DFT results

- CdCu2SiSe3S [Cm]: r2SCAN average vibrational frequency of the copper atoms 113 1/cm, average vibrational frequency of the cadmium atoms 95 1/cm, average vibrational frequency of the silicon atoms 355 1/cm, average vibrational frequency of the selenium atoms 160 1/cm, average vibrational frequency of the sulfur atoms 272 1/cm
- calcium iridate [Pnma]: r2SCAN average phonon frequency ⟨ω⟩ 336 1/cm, ΘD from the first moment of the phonon DOS 645 K, largest gap in the phonon spectrum 6 1/cm, E_ZPE 62.6 meV atom⁻¹, specific isochoric heat capacity cv at T = 298 K 0.350 J/(g K) [observed: CaIrO3 (Cmcm): Debye temperature 433 K (polycrystal, calorimetric, Cp/T against T^2 below 14 K)]
- ZrGa2I6 [R-3]: r2SCAN+rVV10 average vibrational frequency of the gallium atoms 77 1/cm, average vibrational frequency of the zirconium atoms 149 1/cm, average vibrational frequency of the iodine atoms 76 1/cm
- triclinic nickel metavanadate: r2SCAN+U average vibrational frequency of the nickel atoms 222 1/cm, average vibrational frequency of the vanadium atoms 376 1/cm, average vibrational frequency of the oxygen atoms 457 1/cm
- antifluorite lithium telluride: r2SCAN average vibrational frequency of the lithium atoms 278 1/cm, average vibrational frequency of the tellurium atoms 86 1/cm
- Zr11Os4 [Fm-3m]: r2SCAN average vibrational frequency of the zirconium atoms 149 1/cm, average vibrational frequency of the osmium atoms 111 1/cm
- FeCu2AsO6 [P1]: r2SCAN+U average vibrational frequency of the copper atoms 205 1/cm, average vibrational frequency of the iron atoms 227 1/cm, average vibrational frequency of the arsenic atoms 287 1/cm, average vibrational frequency of the oxygen atoms 447 1/cm
- ZnIrSbO6 [P42nm]: r2SCAN average vibrational frequency of the zinc atoms 187 1/cm, average vibrational frequency of the iridium atoms 209 1/cm, average vibrational frequency of the antimony atoms 224 1/cm, average vibrational frequency of the oxygen atoms 474 1/cm
- tungsten oxytetrabromide [I4]: r2SCAN+rVV10 average vibrational frequency of the tungsten atoms 160 1/cm, average vibrational frequency of the oxygen atoms 491 1/cm, average vibrational frequency of the bromine atoms 120 1/cm
- KAlB4H16 [Fddd]: r2SCAN average vibrational frequency of the potassium atoms 86 1/cm, average vibrational frequency of the aluminum atoms 310 1/cm, average vibrational frequency of the boron atoms 579 1/cm, average vibrational frequency of the hydrogen atoms 1342 1/cm
- Mg2OS [Pmmn]: r2SCAN average vibrational frequency of the magnesium atoms 284 1/cm, average vibrational frequency of the oxygen atoms 451 1/cm, average vibrational frequency of the sulfur atoms 229 1/cm
- Ge3Si [P-4m2]: r2SCAN average vibrational frequency of the germanium atoms 192 1/cm, average vibrational frequency of the silicon atoms 332 1/cm
- herderite (CaBePO4F): r2SCAN average vibrational frequency of the calcium atoms 207 1/cm, average vibrational frequency of the beryllium atoms 700 1/cm, average vibrational frequency of the phosphorus atoms 654 1/cm, average vibrational frequency of the oxygen atoms 540 1/cm, average vibrational frequency of the fluorine atoms 304 1/cm
- Li3AlMo2O14As2 [P-1]: r2SCAN average vibrational frequency of the lithium atoms 267 1/cm, average vibrational frequency of the aluminum atoms 409 1/cm, average vibrational frequency of the molybdenum atoms 282 1/cm, average vibrational frequency of the arsenic atoms 334 1/cm, average vibrational frequency of the oxygen atoms 477 1/cm
- TiDy2O5 [Pnma]: r2SCAN average vibrational frequency of the dysprosium atoms 137 1/cm, average vibrational frequency of the titanium atoms 372 1/cm, average vibrational frequency of the oxygen atoms 433 1/cm
- tarbuttite (zinc hydroxyphosphate): r2SCAN average vibrational frequency of the zinc atoms 175 1/cm, average vibrational frequency of the hydrogen atoms 1699 1/cm, average vibrational frequency of the phosphorus atoms 640 1/cm, average vibrational frequency of the oxygen atoms 504 1/cm
- A15 trichromium silicide: r2SCAN average vibrational frequency of the chromium atoms 265 1/cm, average vibrational frequency of the silicon atoms 353 1/cm
- Lu2SiO5 [P21/c]: r2SCAN average vibrational frequency of the lutetium atoms 138 1/cm, average vibrational frequency of the silicon atoms 588 1/cm, average vibrational frequency of the oxygen atoms 478 1/cm
- AuBa5I5 [C2/m]: r2SCAN+rVV10 average vibrational frequency of the barium atoms 73 1/cm, average vibrational frequency of the gold atoms 61 1/cm, average vibrational frequency of the iodine atoms 62 1/cm
- Gd2W3O12 [Pbcn]: r2SCAN average vibrational frequency of the gadolinium atoms 134 1/cm, average vibrational frequency of the tungsten atoms 201 1/cm, average vibrational frequency of the oxygen atoms 430 1/cm
- NbP4O12 [C2/c]: r2SCAN average vibrational frequency of the niobium atoms 242 1/cm, average vibrational frequency of the phosphorus atoms 637 1/cm, average vibrational frequency of the oxygen atoms 527 1/cm